{"formula": "pyrophyllite dehydroxylate (Al2Si4O11)", "case": "+1.5% axial strain along [010] at fixed cross-section", "xc": "rVV10", "lowest ω_opt(Γ) (< 0 if imaginary) [cm⁻¹]": 89.93}
{"formula": "chalcopyrite CuTlSe2", "case": "in the unit cell of CuInSe2", "xc": "PET-OMat-S (machine-learned potential)", "lowest ω_opt(Γ) (< 0 if imaginary) [cm⁻¹]": 41.05}
{"formula": "ScBiS3", "sg": "R3c", "case": "+1.6% uniaxial strain along [1-100], other dimensions held", "xc": "PET-OMAD-S (machine-learned potential)", "lowest ω_opt(Γ) (< 0 if imaginary) [cm⁻¹]": 53.44}
{"formula": "TaRuRhCu", "sg": "Pmmm", "xc": "PBEsol", "lowest ω_opt(Γ) (< 0 if imaginary) [cm⁻¹]": 121.3, "λ": 0.393, "electron mean free path λ (300 K) [nm]": 4.491}
{"formula": "BaCaPF", "sg": "P4/nmm", "xc": "BEEF-vdW", "lowest ω_opt(Γ) (< 0 if imaginary) [cm⁻¹]": 32.37}
{"formula": "ordered Mg0.75Hg0.25Se", "sg": "P-43m, No. 215", "xc": "PBEsol", "lowest ω_opt(Γ) (< 0 if imaginary) [cm⁻¹]": 38.49, "average ε∞": 6.119, "isotropic average of the lattice thermal conductivity tensor at 300 K [W m⁻¹ K⁻¹]": 3.055, "mean κ_lat of the monoisotopic crystal at T = 300 K [W m⁻¹ K⁻¹]": 3.125, "static refractive index n(0) averaged over directions": 2.474, "ne − no": 0.000}
{"formula": "MoFe2AlN", "sg": "P4/mmm, No. 123", "xc": "SevenNet-l3i5 (machine-learned potential)", "lowest ω_opt(Γ) (< 0 if imaginary) [cm⁻¹]": -178.1}
{"formula": "beta-silicon nitride", "sg": "P63/m, No. 176", "case": "-0.8% uniaxial deformation along [0001]", "xc": "PBEsol", "lowest ω_opt(Γ) (< 0 if imaginary) [cm⁻¹]": 175.9, "average ε∞": 4.300, "static refractive index n(0) averaged over directions": 2.074, "ne − no": 0.013, "observed": "unstrained Si3N4 (P63/m): electronic permittivity = 4; unstrained Si3N4 (β, P63/m): refractive index = 2.05 (at 589 nm, least principal value)"}
{"formula": "ZnCo2Ga", "sg": "Fm-3m, No. 225", "xc": "MACE-MPA-0 (machine-learned potential)", "lowest ω_opt(Γ) (< 0 if imaginary) [cm⁻¹]": 180.8}
{"formula": "EuRhSi", "sg": "P4/nmm", "xc": "HSE06", "remark": "doubtful: it relaxed to a cell whose proportions differ from the given one's by over 8%", "lowest ω_opt(Γ) (< 0 if imaginary) [cm⁻¹]": 76.15}
{"formula": "V5Ge", "sg": "Cmmm, No. 65", "case": "under 5 GPa", "xc": "PBEsol", "lowest ω_opt(Γ) (< 0 if imaginary) [cm⁻¹]": 128.6}
{"formula": "tungsten dinitride (WN2)", "sg": "Fd-3m, No. 227", "xc": "PBEsol", "lowest ω_opt(Γ) (< 0 if imaginary) [cm⁻¹]": 80.73}
{"formula": "HfW2VC4", "sg": "P4/mmm, No. 123", "xc": "PET-MAD-S 1.6 (machine-learned potential)", "lowest ω_opt(Γ) (< 0 if imaginary) [cm⁻¹]": -150.6}
{"formula": "Mg3In2O6", "sg": "R3m, No. 160", "xc": "SevenNet-l3i5 (machine-learned potential)", "lowest ω_opt(Γ) (< 0 if imaginary) [cm⁻¹]": 56.76}
{"formula": "Cs3KLi2P2", "sg": "Pm", "xc": "PBEsol", "lowest ω_opt(Γ) (< 0 if imaginary) [cm⁻¹]": 39.73}
{"formula": "krypton (Kr)", "sg": "Pm-3n, No. 223", "case": "under 3 GPa", "xc": "r2SCAN+D3(BJ)", "lowest ω_opt(Γ) (< 0 if imaginary) [cm⁻¹]": 33.45}
{"formula": "Y2SSe2", "sg": "Immm", "xc": "LDA", "lowest ω_opt(Γ) (< 0 if imaginary) [cm⁻¹]": 95.21}
{"formula": "ordered Ga0.8Al0.2Sb", "sg": "Imm2, No. 44", "xc": "PBEsol", "lowest ω_opt(Γ) (< 0 if imaginary) [cm⁻¹]": 46.06, "isotropic average of the lattice thermal conductivity tensor at 300 K [W m⁻¹ K⁻¹]": 26.60, "mean κ_lat of the monoisotopic crystal at T = 300 K [W m⁻¹ K⁻¹]": 27.13}
{"formula": "chalcopyrite CuAlS2", "sg": "I-42d", "case": "+2% uniaxial strain along [001]", "xc": "PBEsol", "lowest ω_opt(Γ) (< 0 if imaginary) [cm⁻¹]": 82.52, "average ε∞": 6.929, "static refractive index n(0) averaged over directions": 2.632, "ne − no": 0.017, "observed": "unstrained CuAlS2 (chalcopyrite, I-42d): refractive index = 2.4"}